Calculated properties

According to r2SCAN meta-GGA, FePt2W (P4/mmm) has an energy above the ground-state hull of 21 meV atom⁻¹, an atomization energy per atom of 6.28 eV per atom, a Fermi-level density of states of 0.49 per eV per atom, a γ_bare of 4.60 mJ/(mol K²), a mass per unit volume of 17.89 g/cm^3 and an E_form (SOC) of -0.263 eV per atom.

At the r2SCAN meta-GGA level, Fe3Pt4Ta2 (C2/m) shows an energy above the ground-state hull of 68 meV atom⁻¹, an atomization energy per atom of 6.32 eV per atom, a Fermi-level density of states of 0.52 per eV per atom, a γ_bare of 11.16 mJ/(mol K²), a mass per unit volume of 16.44 g/cm^3 and an E_form (SOC) of -0.472 eV per atom.

According to r²SCAN+rVV10, amorphous Ti79Pb21 oxide (remark: a learned potential made the glass) has a phonon entropy at room temperature of 2.44 k_B per atom and a zero-point vibrational energy (ZPVE) of 68.9 meV atom⁻¹.

According to r2SCAN meta-GGA, Hf3O8Sn (P-43m) has a lowest q = 0 optical phonon frequency ν_opt (minus sign if imaginary) of 113.2 cm-1, a direction-averaged CLTE at room temperature of 7.122 10⁻⁶/K, a Grüneisen coefficient at a temperature of 300 K of 1.839, an isobaric heat capacity Cp at room temperature of 227.6 J/(mol K) and a third-law entropy at 298.15 K of 230.8 J/(mol K). Experiment gives Hf3O8Sn (alloy, Pbcn) a linear thermal expansion coefficient of 4 10⁻⁶/K (303 to 1073 K, approximate mean over 30 to 800 degC).

At the r2SCAN meta-GGA level, Hf4Rh3Zn (I4/mmm) shows an energy above the ground-state hull of 69 meV atom⁻¹, an atomization energy per atom of 6.11 eV per atom, a Fermi-level density of states of 0.57 per eV per atom, a γ_bare of 10.72 mJ/(mol K²), a mass per unit volume of 12.83 g/cm^3 and an E_form (SOC) of -0.709 eV per atom.

At the PBEsol+DMFT level, CNTi2 (Pnnm) (in the Zr2CN lattice) shows an electronic specific heat coefficient of 4.556 mJ/(mol K²).

At the r²SCAN+rVV10 level, Br2C2CeY (Cm) shows an energy above the ground-state hull of 14 meV atom⁻¹, an atomization energy per atom of 5.79 eV per atom, a Fermi-level density of states of 0.39 per eV per atom, a γ_bare of 5.52 mJ/(mol K²) and a mass per unit volume of 5.05 g/cm^3.

According to r2SCAN meta-GGA, Au4Bi2InSn (Imma) has an energy above the ground-state hull of 55 meV atom⁻¹, an atomization energy per atom of 3.05 eV per atom, a Fermi-level density of states of 0.42 per eV per atom, a γ_bare of 7.92 mJ/(mol K²), a mass per unit volume of 12.37 g/cm^3 and an E_form (SOC) of -0.034 eV per atom.

According to PBEsol+DMFT at 600 K with a fixed double counting, Al13Fe9Ge2 (P2/m) has a magnetic-ion share of the DMFT DOS at the gap edge where that share is smaller (0 if gapless or if a wide band sets the gap) of 0.00 % and an electronic heat capacity coefficient by DMFT of 14 mJ/(mol K²).

According to PBEsol+DMFT, CoGe2IrLa (I-4m2) has an electronic specific heat coefficient of 9.505 mJ/(mol K²).

At the r2SCAN meta-GGA level, Hf2In3Mg (Cmmm) shows an energy above the ground-state hull of 0.0 meV atom⁻¹, an atomization energy per atom of 3.86 eV per atom, a Fermi-level density of states of 0.33 per eV per atom, a γ_bare of 4.74 mJ/(mol K²), a mass per unit volume of 9.42 g/cm^3 and an E_form (SOC) of -0.257 eV per atom.

At the r2SCAN meta-GGA level, AlIr2LaY (Imm2) shows an energy above the ground-state hull of 28 meV atom⁻¹, an atomization energy per atom of 6.09 eV per atom, a Fermi-level density of states of 0.44 per eV per atom, a γ_bare of 5.20 mJ/(mol K²), a mass per unit volume of 9.98 g/cm^3 and an E_form (SOC) of -0.897 eV per atom.

At the r2SCAN meta-GGA level, InNbS2 (P-6m2) shows an energy above the ground-state hull of 38 meV atom⁻¹, an atomization energy per atom of 4.69 eV per atom, a Fermi-level density of states of 0.40 per eV per atom, a γ_bare of 3.80 mJ/(mol K²) and a mass per unit volume of 5.60 g/cm^3.

According to r²SCAN+rVV10, CaEuSe2 (R-3m) has an energy above the ground-state hull of 12 meV atom⁻¹, an atomization energy per atom of 4.84 eV per atom, a Fermi-level density of states of 0.18 per eV per atom, a γ_bare of 1.72 mJ/(mol K²) and a mass per unit volume of 5.37 g/cm^3.

At the r²SCAN+rVV10 level, Ni5AsSe2 (I4/mmm) shows an energy above the ground-state hull of 23 meV atom⁻¹, an atomization energy per atom of 4.39 eV per atom, a Fermi-level density of states of 0.71 per eV per atom, a γ_bare of 13.28 mJ/(mol K²) and a mass per unit volume of 7.59 g/cm^3.

At the r²SCAN+rVV10 level, LaSr4Te5 (I4/mmm) shows an energy above the ground-state hull of 19 meV atom⁻¹, an atomization energy per atom of 4.43 eV per atom, a Fermi-level density of states of 0.21 per eV per atom, a γ_bare of 5.0 mJ/(mol K²), a mass per unit volume of 5.19 g/cm^3 and an E_form (SOC) of -1.974 eV per atom.

At the r2SCAN meta-GGA level, B4InN5 (Imm2) shows a lowest q = 0 optical phonon frequency ν_opt (minus sign if imaginary) of 161.4 cm-1, a direction-averaged CLTE at room temperature of 3.070 10⁻⁶/K, a Grüneisen coefficient at a temperature of 300 K of 1.072, an isobaric heat capacity Cp at room temperature of 116.6 J/(mol K) and a third-law entropy at 298.15 K of 74.67 J/(mol K).

According to r2SCAN meta-GGA, CrNi2Pd (P4/mmm) has an energy above the ground-state hull of 86 meV atom⁻¹, an atomization energy per atom of 4.21 eV per atom, a Fermi-level density of states of 0.92 per eV per atom, a γ_bare of 8.64 mJ/(mol K²) and a mass per unit volume of 9.24 g/cm^3.

At the r2SCAN meta-GGA level, PdTaV (P4/nmm) shows an energy above the ground-state hull of 49 meV atom⁻¹, an atomization energy per atom of 5.82 eV per atom, a Fermi-level density of states of 0.87 per eV per atom, a γ_bare of 6.15 mJ/(mol K²), a mass per unit volume of 12.14 g/cm^3 and an E_form (SOC) of -0.249 eV per atom.

At the PBEsol+DMFT level, AuV (P4/mmm) shows an electronic specific heat coefficient of 12.298 mJ/(mol K²).

At the r²SCAN+U+rVV10 level, AuI8Mn2 (C2/m) shows an energy above the ground-state hull of 115 meV atom⁻¹, a Fermi-level density of states of 0.20 per eV per atom, a γ_bare of 5.1 mJ/(mol K²), a mass per unit volume of 5.16 g/cm^3 and an E_form (SOC) of -0.359 eV per atom.

At the r2SCAN meta-GGA level, cesium perchlorate (CsClO4) (Pnma) shows a CV at 50 K of 52.8 J/(mol K), a CV at 100 K of 69.0 J/(mol K), a CV at 200 K of 87.0 J/(mol K), a CV at 298 K of 102.6 J/(mol K), a CV at 600 K of 130.2 J/(mol K) and a CV at 1000 K of 141.6 J/(mol K). In the lab, CsClO4 (Pnma) shows a heat capacity of 25.71 cal/(mol K) (298 K).

According to PBEsol+DMFT, CrLuO4 (C2/c) has an electronic specific heat coefficient of 28.026 mJ/(mol K²).

According to r²SCAN+rVV10, non-crystalline SbTeSe (atomic ratio Sb:Te:Se = 20:66:14) (remark: a learned potential made the glass) has a phonon entropy at room temperature of 6.07 k_B per atom and a zero-point vibrational energy (ZPVE) of 17.1 meV atom⁻¹.

According to r2SCAN meta-GGA, LaMg3Zn2 (C2/m) has an energy above the ground-state hull of 31 meV atom⁻¹, an atomization energy per atom of 2.21 eV per atom, a Fermi-level density of states of 0.62 per eV per atom, a γ_bare of 8.82 mJ/(mol K²) and a mass per unit volume of 4.13 g/cm^3.

According to r2SCAN meta-GGA, HfNiC (P-62m) has an energy above the ground-state hull of 362 meV atom⁻¹, an atomization energy per atom of 6.57 eV per atom, a Fermi-level density of states of 0.12 per eV per atom, a γ_bare of 0.87 mJ/(mol K²), a mass per unit volume of 12.41 g/cm^3 and an E_form (SOC) of -0.362 eV per atom.

According to r2SCAN meta-GGA, CaNiSi2 (R-3m) has an energy above the ground-state hull of 12 meV atom⁻¹, an atomization energy per atom of 4.62 eV per atom, a Fermi-level density of states of 0.27 per eV per atom, a γ_bare of 2.60 mJ/(mol K²) and a mass per unit volume of 3.70 g/cm^3.

At the r2SCAN meta-GGA level, ordered Mg0.75Zn0.25O (Pmmm) shows a CV at 50 K of 2.0 J/(mol K), a CV at 100 K of 10.8 J/(mol K), a CV at 200 K of 29.0 J/(mol K), a CV at 298 K of 38.2 J/(mol K), a CV at 600 K of 46.4 J/(mol K) and a CV at 1000 K of 48.6 J/(mol K).

At the r2SCAN meta-GGA level, In12La3Sc (P4/mmm) shows an energy above the ground-state hull of 11 meV atom⁻¹, an atomization energy per atom of 3.33 eV per atom, a Fermi-level density of states of 0.52 per eV per atom, a γ_bare of 19.7 mJ/(mol K²) and a mass per unit volume of 7.33 g/cm^3.

According to PBEsol+DMFT, ordered FeGa0.2Al0.8 (P4/mmm) has an electronic specific heat coefficient of 11.298 mJ/(mol K²).

At the r²SCAN+rVV10 level, AuBi2Te (R-3m) shows an energy above the ground-state hull of 59 meV atom⁻¹, an atomization energy per atom of 2.91 eV per atom, a Fermi-level density of states of 0.54 per eV per atom, a γ_bare of 5.08 mJ/(mol K²), a mass per unit volume of 10.77 g/cm^3 and an E_form (SOC) of -0.024 eV per atom.

According to PET-OMAD-S (machine-learned potential), AlPtRuTi (P4mm) has a third-law entropy at 298.15 K of 120.96 J/(mol K).